According to DFT (PBEsol), B19 MoPt (+0.75% biaxial strain in the (010) plane) has a volume of 15.0 Å³ per atom.
According to DFT (r2SCAN), Ge<sub>2</sub>KRh<sub>2</sub> [I4/mmm, #139] has a volume of 20.4 Å³ per atom.
At the hybrid DFT (HSE06) level, AgCdKTe<sub>2</sub> [I-4m2, #119] shows a calculated least direct gap of 1.73 eV.
According to DFT (r2SCAN), SrLa2Cd2H2 [I4/mmm] (wavelength: 633, thickness: 10) has a least plasma energy over polarisations of 3.51 eV, a reflectance at 633 nm of 53 %, a plasmonic quality −ε1/ε2 at 633 nm of 0.20, a lightness L* of 77, a redness a* of -2 and a yellowness b* of 7.
According to DFT (r2SCAN), GeLi<sub>2</sub>Mn [F-43m, #216] has a volume of 14.8 Å³ per atom.
At the DFT (r2SCAN) level, Al<sub>2</sub>Ga<sub>3</sub>Sc [P-3m1, #164] shows a share of sunlight that a flat surface absorbs of 23 %, a plasmonic quality −ε1/ε2 at 633 nm of 0.60, a reflectance at 633 nm of 75 %, a transmittance of daylight through a film 10 nm thick of 10 %, a contrast of the reflectance between polarisations at 633 nm of 0 points and a ratio of the second-greatest to the greatest of the three principal plasma energies of 1.
At the DFT (r2SCAN) level, CoFeO<sub>4</sub>V [Imma, #74] shows an energy of formation of -1.91 eV per atom.
At the DFT (PBEsol) level, LaNi<sub>2</sub>P<sub>2</sub> [I4/mmm, #139] shows a density of states within about 0.2 eV of the Fermi level of 0.364 states/eV per atom, a Drude plasma energy (mean over directions) of 4.024 eV, a Drude plasma energy (in the basal plane) of 3.825 eV, a Drude plasma energy (along c) of 4.394 eV, a resistivity times mean free path, ρλ (mean over directions) of 15.25 10⁻¹⁶ Ω m² and a resistivity times mean free path, ρλ (in the basal plane) of 16.98 10⁻¹⁶ Ω m².
At the DFT (PBE) level, Ga<sub>2</sub>InN<sub>3</sub> [P3m1, #156] shows a hole mass (harmonic mean over directions) of 0.234 m_e.
At the r²SCAN with independent particles and rev-vdW-DF2's gap, where absorption reaches 1 per μm level, Al<sub>2</sub>Mg<sub>2</sub>Se<sub>5</sub> [P-3m1, #164] shows a photon energy at which absorption reaches 1 per μm of 2.09 eV.
According to r²SCAN+U, Mg<sub>4</sub>MnO<sub>5</sub> [R-3m, #166] has a magnetisation of 0.00 T and a lead of parallel spins over the best other order of -55 meV per magnetic atom.
According to DD-r²SCANH with spin-orbit coupling, NiAs-type BaO [P63/mmc] has a calculated band gap of 4.70 eV. Experimentally, BaO (rocksalt, Fm-3m) has a band gap of 4.0 eV.
At the r²SCAN+rVV10 level, TcRhSb2 [Pmn21] shows an energy of formation of -0.27 eV per atom.
According to r²SCAN+D3(BJ), a freestanding sheet of alpha-HgI<sub>2</sub> (3 layers) has a cleavage energy of 0.21 J/m².
At the DFT (r2SCAN) level, Ni7Ti2O11 [C2/m] shows a density of 5.80 g/cm³, an energy above competing phases of 46 meV/atom and a cohesive energy of 5.44 eV/atom.
At the DFT (r2SCAN) level, AgKNa<sub>2</sub>O<sub>2</sub> [Pnnm, #58] shows a share of the heat-carrying phonons' scattering that is by four-phonon collisions at 300 K by the Boltzmann equation in r2SCAN of 9 %.
At the PBE+D3 level, Al<sub>3</sub>GaN<sub>4</sub> [I-42m, #121] (remark: doubtful) shows a hole mass (harmonic mean over directions) of 0.620 m_e.
At the DFT (r2SCAN) level, MgO<sub>6</sub>V<sub>2</sub> [I4/mmm, #139] shows a density of 1.49 g/cm³ and a cohesive energy of 5.74 eV/atom.
According to DFT (PBE), CrMoO<sub>4</sub> [C2/m, #12] has a calculated least direct gap of 0.50 eV.
At the DFT (PBE) level, AgTi<sub>2</sub> [I4/mmm, #139] (+1.5% biaxial strain in the (001) plane) shows a volume of 17.5 Å³ per atom.
At the DFT (r2SCAN) level, Ni<sub>4</sub>O<sub>8</sub>Te [C2/m, #12] shows an energy of formation of -1.03 eV per atom.
According to r²SCAN+rVV10, γ-AlLiO<sub>2</sub> has a net moment of 0.00 μB per atom.
According to DFT (PBEsol), Cs<sub>3</sub>F<sub>4</sub>Na [Pm-3m, #221] has a mean electronic relative permittivity of 2.308, a long-wavelength refractive index (mean over directions) of 1.519 and a birefringence (extraordinary less ordinary index) of 0.000.
According to hybrid DFT (HSE06), cotunnite-type SrCl2 [Pnma] has a calculated least direct gap of 6.73 eV. In the lab, SrCl2 (Fm-3m) shows a band gap of 7.5 eV (Cl K and L2).